DFT results

LaY5P6 in #12 by DFT (PBEsol) => atomic volume 22.8 Å³/atom
GaSi3C3N in #6 by DFT (PBEsol) => atomic volume 10.5 Å³/atom
AgPS in #62, at 4.5 GPa by DFT (LDA) => atomic volume 18.6 Å³/atom
YScPt in #189 by DFT (r2SCAN) => atomic volume 22.6 Å³/atom
Np2N3 in #206 by DFT (r2SCAN) => atomic volume 15.3 Å³/atom [expt.: volume 15.10 Å³/atom (298 K, diffraction)]
ordered Ta3Mo0.5W1.5 in #38 by DFT (PBEsol) => atomic volume 16.7 Å³/atom
NaAlP2S6 in #43 by r2SCAN+rVV10 => atomic volume 22.8 Å³/atom
Co2NbTe6 in C2/m by r2SCAN+rVV10 => atomic volume 23.9 Å³/atom